Within hybrid DFT (HSE06), orthorhombic bismuth telluroiodide (Pnma) is found to have a calculated band gap of 1.74 eV. When BiTeI (P3m1) is measured, the band gap is 0.38 eV.

Within hybrid DFT (HSE06), monoclinic SiBN2H (P2_1) is found to have a calculated least direct gap of 5.84 eV.

Within hybrid DFT (HSE06), rhombohedral lithium indium diselenide (R-3m) is found to have a calculated band gap of 1.64 eV. In the lab, LiInSe2 (Pna21) shows a band gap of 2.83 eV (300 K, UV-vis-NIR transmission).

Within r2SCAN+rVV10, Ba2AcAu3Si3 (Amm2) is found to have an energy of formation of -0.71 eV per atom.

Within DFT (LDA), Mg substituting for Ag in chalcopyrite AgGaS2 (I-42d) (1 in 8) is found to have a substitution energy of -1.12 eV.

Within PET-OMAD-S (machine-learned potential), tetragonal CdSc2Se4 (I-4) is found to have an elastic constant C44 of 10.50 GPa, a Poisson's ratio (Hill average) of 0.344, a longitudinal speed of sound in a polycrystal of 2.764 km/s, a transverse speed of sound in a polycrystal of 1.349 km/s and an elastic Debye temperature of 147.2 K.

monoclinic Na2MoO3S (P2_1/m) was studied in r2SCAN+rVV10, where its net moment equals 0.00 μB per atom.

Within DFT (r2SCAN), rhombohedral sodium metaborate (R-3c) is found to have a density of 2.54 g/cm³, an energy above competing phases of -27 meV/atom and a cohesive energy of 5.67 eV/atom. In experiments on it, the density is 2.464 g/cm³ (hexagonal).

rhombohedral InBP2 (R-3m) was studied in MACE-MPA-0 (machine-learned potential), where its lowest optical phonon at the zone centre (negative if imaginary) equals -305.7 cm⁻¹.

hexagonal CaPb2Br6 (P-62m) was studied in DFT (r2SCAN), where its volume equals 28.6 Å³ per atom.

Within DFT (r2SCAN), hexagonal NbVN2 (P-6m2) is found to have a volume of 9.7 Å³ per atom.

Within DFT (r2SCAN), tetragonal TaIrNiAl (P4mm) is found to have a lowest optical phonon at the zone centre (negative if imaginary) of 126.8 cm⁻¹.

Ge2Te3Br4 (P-3m1) was studied in r2SCAN+D4, where its energy of formation equals -0.32 eV per atom.

orthorhombic GaAlO3 (Pna2_1) was studied in DFT (r2SCAN), where its binding energy of a hydrogen-like donor equals 39.73 meV, its orbital radius of a hydrogen-like donor equals 14.1 Å and its static permittivity that screens a point charge equals 12.8.

Ga2O3 (P21/m) was studied in r2SCAN+U, where its density equals 5.61 g/cm³. As measured, Ga2O3 (alpha, R-3c) has a density of 6.44 g/cm³.

tetragonal SrCu2Si2 (I4/mmm) (compare: mixture) was studied in DFT (LDA), where its volume in LDA equals 16.31 Å³ per atom and its formation energy in LDA equals -0.423 eV per atom. Experimentally, it has a volume of 17.64 Å³/atom (diffraction).

Mn3Pd2F10 (P21/c) was studied in r2SCAN+U, where its density equals 4.65 g/cm³ and its energy above competing phases equals 20 meV/atom.

orthorhombic NbTi3N4 (Cmmm) was studied in DFT (r2SCAN), where its volume equals 9.8 Å³ per atom.

Within rev-vdW-DF2, orthorhombic ordered InSe0.5S0.5 (Pnma) is found to have a hole mass (harmonic mean over directions) of 0.160 m_e and an energy relative to the Pm order of 0.562 meV/atom.

Within perturbation theory for the dielectric response (r2SCAN), Ga4SnTeSe3 (Pnma) is found to have an electronic permittivity behind the polarons of 8.81.

Within r2SCAN+rVV10, PdTa2S5 (C2/m) is found to have a density of 6.95 g/cm³, a cohesive energy of 5.60 eV/atom and a states at Fermi level of 0.30 per eV per atom.

Within DFT (PBEsol), tetragonal Ru3Ag (P4/mmm) is found to have an elastic Debye temperature of 426.8 K.

The (010) surface of YScInN3 (Imm2) (9.5 Å film) was studied in DFT (PBE), where its surface ionization energy equals 3.88 eV.

Within DFT (r2SCAN), Ca2ZrS4 (Imma) is found to have a density of 2.75 g/cm³ and a cohesive energy of 5.17 eV/atom.